crystal  space group  case  functional  remark  result  experiment
La<sub>2</sub>TiVN<sub>5</sub>  Cmc2<sub>1</sub>, no. 36  -  DFT-r2SCAN  -  electron mass (along a) 0.47 m_e; electron mass (along c) 0.65 m_e; electron mass (along b) 2.7 m_e  -
AuGaO<sub>2</sub>  R-3m, no. 166  hole carriers  HSE06 + SOC  -  Seebeck coefficient at 600 K (doping 1e+18 per cm³) 674 μV/K; Seebeck coefficient at 600 K (doping 1e+19 per cm³) 476 μV/K; Seebeck coefficient at 600 K (doping 1e+20 per cm³) 284 μV/K; Seebeck coefficient at 600 K (doping 1e+21 per cm³) 126 μV/K  -
CsRbTiF<sub>6</sub>  P312, no. 149  -  DFT-HSE06  -  calculated band gap 7.2 eV  -
ScPd<sub>6</sub>In<sub>5</sub>  Cmmm, no. 65  -  DFT-r2SCAN  -  electrons per atom (filled shells, Sc 3d) 1.7; band centre from the Fermi level (filled shells, Sc 3d) -2.71 eV; electrons per atom (filled shells, Pd 4d) 9.4; band centre from the Fermi level (filled shells, Pd 4d) -3.39 eV; electrons per atom (filled shells, In 5s) 1.0; band centre from the Fermi level (filled shells, In 5s) -6.67 eV  -
MgMo<sub>2</sub>O<sub>2</sub>(PO<sub>4</sub>)<sub>2</sub>  P-1, no. 2  300 K  r²SCAN+U  -  lattice thermal conductivity within one 100 nm grain (a) 3.7 W/(m K); lattice thermal conductivity within one 100 nm grain (b) 6.5 W/(m K); lattice thermal conductivity within one 100 nm grain (c) 4.1 W/(m K)  -
Ba4TiN4  P-1  S on N's site, site 2i at 0.08 0.64 0.14  r²SCAN with HSE06 band edges  further charges may be stable  transition level above valence band (+1/0) 1.28 eV; transition level below conduction band (+1/0) 0.39 eV  -
(001) alpha-Y<sub>2</sub>TiO<sub>5</sub> surface  -  YO termination above O  DFT-r2SCAN  -  surface energy 1.4 J/m2  -
ScMgIn  P-62m, no. 189  -  DFT-r2SCAN  -  interband ε2 (3 eV) 9.5; interband ε2 (5 eV) 8.6  -
barium orthogermanate (Ba<sub>2</sub>GeO<sub>4</sub>)  P2<sub>1</sub>/c, no. 14  300 K  DFT-r2SCAN  -  frequency below which heat is carried in 100 nm grains (50%) 44 cm-1; frequency below which heat is carried in 100 nm grains (90%) 352 cm-1  -
Li14Mn2O9  P-3  +1% biaxial strain in the (0001) plane  PBEsol+DMFT  -  largest lasting moment of a d shell in the paramagnet 4.763 μB; largest instantaneous moment of a d shell 4.787 μB  -
K<sub>2</sub>Ag<sub>4</sub>S<sub>3</sub>  C2/m, no. 12  negative charge carriers (e⁻)  r²SCAN + SOC  The undoped crystal's own electrons and holes change the coefficient by 10 μV/K or more up to 10¹⁸ per cm³ at 600 K and up to 10¹⁹ at 900 K, and the second set's often at heavier doping and lower temperature too. Those values hang on the gap, and on giving electrons and holes the same relaxation time. r2SCAN usually makes a gap too narrow. HSE06 gives these bands a gap of 0.88 eV  Seebeck coefficient at 600 K (doping 1e+18 per cm³) -198 μV/K; Seebeck coefficient at 600 K (doping 1e+19 per cm³) -249 μV/K; Seebeck coefficient at 600 K (doping 1e+20 per cm³) -103 μV/K  -
Li<sub>2</sub>Ni<sub>2</sub>Mo<sub>3</sub>O<sub>12</sub>  C2/c, no. 15  -  r²SCAN+U  -  density 4.02 g/cm³; energy above competing phases 27 meV/atom  Li2Ni2Mo3O12 (Pnma): density = 4.36 g/cm³ (single crystal)
Li<sub>4</sub>TmY<sub>3</sub>Se<sub>8</sub>  R-3m, no. 166  -  DFT-r2SCAN  -  electron density of states mass 0.84 m_e; effective density of conduction states at 300 K 1.9e+19 per cm³; distance to the next conduction band 0.02 eV; hole mass 0.78 m_e; hole density of states mass 2.1 m_e; effective density of valence states at 300 K 7.9e+19 per cm³  -
Sb<sub>4</sub>AsTe<sub>7</sub>  P-3m1, no. 164  substitutional phosphorus impurity at the arsenic site (P<sub>As</sub>), 1 of 4 replaced  HSE06+D3(BJ)  -  density of states within about 0.4 eV of the Fermi level 0.323 states/eV per atom  -
Fe<sub>2</sub>Pd<sub>6</sub>Sb  Fmmm, no. 69  -  DFT-r2SCAN  -  states at Fermi level with spin-orbit coupling 0.39 per eV per atom  -
TiMn  Pm-3m, no. 221  -  DFT-r2SCAN  -  mean Bader charge (Ti) 1.09 e; mean Bader charge (Mn) -1.09 e  -
Y<sub>2</sub>Cu<sub>2</sub>O<sub>5</sub>  C2/m, no. 12  -  DFT-r2SCAN  -  volume 12 Å³/atom  Y2Cu2O5 (Pna21): volume = 13.14 Å³/atom (diffraction)
SiO<sub>2</sub> with a W<sub>3</sub>Co metal gate  -  -  r²SCAN with HSE06 band edges  a learned potential made the glass; doubtful  hole barrier 5.054 eV  -
Rh<sub>6</sub>SiB<sub>3</sub>  P2<sub>1</sub>/m, no. 11  -  DFT-r2SCAN  -  mean Bader basin volume (Rh) 14.9 Å³; mean Bader basin volume (Si) 9.4 Å³; mean Bader basin volume (B) 6.8 Å³  -
Bi<sub>2</sub>SnTe<sub>4</sub>  Cmcm, no. 63  -  r²SCAN+rVV10  -  mean Bader charge (Bi) 0.80 e; mean Bader charge (Sn) 0.74 e; mean Bader charge (Te) -0.59 e  -
GaTiF<sub>6</sub>  P-1, no. 2  -  r²SCAN+U  -  density 3.84 g/cm³; energy above competing phases 0 meV/atom  -
beryllium sulfide (BeS)  R3m, no. 160  300 K  DFT-r2SCAN  -  frequency below which heat is carried in 100 nm grains (50%) 205 cm-1; frequency below which heat is carried in 100 nm grains (90%) 286 cm-1  -
Li2PaWO6  P-1  -  DFT-r2SCAN  without LO-TO splitting  highest zone-center phonon frequency 760 cm-1  -
SrTi<sub>4</sub>(AsO<sub>4</sub>)<sub>6</sub>  R-3, no. 148  300 K  DFT-r2SCAN  -  cubic forces at classical thermal displacements percent of harmonic 15  -
Pd<sub>8</sub>Sb<sub>2</sub>P  C2/m, no. 12  -  DFT-r2SCAN  -  plasma frequency 4.18 eV; rms Fermi velocity 5.30 ×10⁵ m/s; resistivity times mean free path 16.0 ×10⁻¹⁶ Ω m²; lowest plasma frequency 2.81 eV; highest plasma frequency 5.25 eV; resistivity times mean free path along best axis 11.1 ×10⁻¹⁶ Ω m²  -
ordered AlP<sub>0.5</sub>As<sub>0.5</sub>  R-3m, no. 166  at the lattice parameters of Ga<sub>2</sub>PAs  DFT-r2SCAN  -  mean distance to the nearest neighbour 2.365 Å; mean distance from the Al site to its 4 nearest neighbours 2.444 Å  -
ordered Sn<sub>0.5</sub>Si<sub>0.5</sub>N  Ima2, no. 46  P = 10 GPa  evGW0@PBEsol  -  calculated band gap 0.7 eV  -
CoPaUS<sub>4</sub>  P-1, no. 2  -  DFT-HSE06  -  calculated least direct gap 0.40 eV  -
CaLaPdAu  Amm2, no. 38  -  DFT-r2SCAN  -  reflectance (450 nm) 46 %; reflectance (550 nm) 46 %; reflectance (633 nm) 45 %; reflectance (650 nm) 45 %  -
Mg2ZnO3  I4/mmm  -  DFT (LDA)  -  mean electron effective mass 0.29 m_e  -
TmMn<sub>4</sub>Al<sub>8</sub>  I4/mmm, no. 139  -  DFT-r2SCAN  -  elastic constant (C11) 243 GPa; elastic constant (C12) 29.5 GPa; elastic constant (C13) 33.5 GPa; elastic constant (C33) 204 GPa; elastic constant (C44) 77.3 GPa; elastic constant (C66) 75.2 GPa  -
rock-salt lithium bromide  Fm-3m, no. 225  -  DFT-PBE  -  lattice constant a 5.505 Å  a = 5.5 Å (rock-salt, powder X-ray diffraction)